The electron affinity of helium is not positive, as its atom forms no stable anion. Molybdenum's electron affinity is 72 kJ/mol. In the gas phase, iodine has an electron affinity of 295 kJ/mol as a free atom.